DFT results

D019 GeMn3
functional: r²SCAN
mean atomic volume: 13.7 Å³/atom

rock-salt lanthanum mononitride in Fm-3m, #225
functional: HSE06
calculated direct gap Eg^dir: 0.73 eV

PdAu2Zn in P4/mmm
functional: r²SCAN
mean atomic volume: 15.8 Å³/atom

Ag2BC2 in I4/mmm
functional: MACE-MPA-0 (machine-learned potential)
remark: doubtful: it relaxed to a cell whose proportions differ from the given one's by over 8%
second-order elastic constant C44: 13.19 GPa
Voigt-Reuss-Hill Poisson ratio ν_VRH: 0.421
longitudinal acoustic velocity (polycrystalline average): 5.015 km s⁻¹
transverse sound velocity vt of the polycrystalline aggregate: 1.853 km s⁻¹
θD^el: 273.3 K

NaWNF4 in Cc
functional: r²SCAN
mean atomic volume: 15.1 Å³/atom

rock-salt scandium monoantimonide in Fm-3m, #225
functional: PBEsol
density of states within about 0.2 eV of the Fermi energy: 0.185 states/eV per atom
average Fermi velocity: 6.923 10⁵ m/s
Voigt–Reuss–Hill shear modulus: 38.21 GPa
Young's modulus E in the Hill approximation: 97.41 GPa
second-order elastic constant C11: 169.6 GPa
second-order elastic constant C12: 23.30 GPa

Cd2SSe in P-4m2
functional: LDA
calculated smallest direct gap: 0.537 eV

In2AlN3 in I-4m2
functional: r²SCAN
mean atomic volume: 13.7 Å³/atom

BaNa2Rb2Sb2 in R-3m, #166
functional: r²SCAN+rVV10
calculated direct gap Eg^dir: 1.25 eV

Li2BeH4 in P21/c
functional: r²SCAN
clamped-ion permittivity ε∞ computed with the r2SCAN functional: 3.12

ordered Ga0.75Al0.25P in P3m1, #156
functional: PET-OMAD-S (machine-learned potential)
second-order elastic constant C44: 36.05 GPa
Voigt-Reuss-Hill Poisson ratio ν_VRH: 0.266
Vickers hardness predicted by an empirical model: 6.559 GPa
longitudinal acoustic velocity (polycrystalline average): 6.067 km s⁻¹
transverse sound velocity vt of the polycrystalline aggregate: 3.427 km s⁻¹
θD^el: 416.6 K

wurtzite cadmium(II) telluride in P6_3mc, #186
functional: optB88-vdW
mean atomic volume: 36.2 Å³/atom
experiment: CdTe (F-43m): volume 34.01 Å³/atom (diffraction)

Tl2TeCl6 in Fm-3m, +1.5% biaxial strain in the (001) plane
functional: SevenNet-0 (machine-learned potential)
elastic strain energy: 0.549 meV per atom
average in-plane stress (tensile positive): 0.181 GPa

InOF (indium oxide fluoride) in Pbcm, #57
functional: r²SCAN
mean atomic volume: 12.6 Å³/atom
experiment: InOF (Fddd): volume 12.48 Å³/atom (diffraction)

PbPt in P6_3/mmc, #194, (10-10) facet
functional: PBE
workfunction: 3.98 eV

CsCrP2S7 in C2
functional: PBE
magnetic moment: 0.00 μB/atom

MnNi4O5 in R-3m, #166
functional: HSE06
maximum local moment m_max: 4.19 μB
μ0M: 0.00 T
ferromagnetic stabilization energy relative to the lowest competing magnetic order: -102 meV per magnetic atom

KN3Si2 in Imm2, #44
functional: HSE06
calculated Eg: 4.21 eV

LiTaF6 (lithium hexafluorotantalate) in R-3, #148
functional: HSE06@PBE
calculated Eg: 8.90 eV

As2Te3 (diarsenic tritelluride) in C2/m, #12, atomically thin sheet, 3 monolayers
functional: PBE+D3(BJ)
cleavage energy Ecl: 0.63 J m⁻²

Ca2HgN in Cmcm
functional: r²SCAN+rVV10
intermediate-to-maximum principal plasma frequency ratio: 0.69

ordered Si2.5Ge0.5C2 in Cm, #8, P substituting for Si (P_{Si}) (site 2 of 5), 1 in every 15 substituted
functional: PBE
density of states within about 0.4 eV of the Fermi energy: 0.137 states/eV per atom

CuLiS3Zr in Cmc2_1, #36
functional: r²SCAN+rVV10
ρ_calc: 3.87 g cm⁻³
cohesive energy: 4.87 eV/atom

NaCaBS3 in P-6
functional: r²SCAN+rVV10
ρ_calc: 2.28 g cm⁻³
cohesive energy: 4.48 eV/atom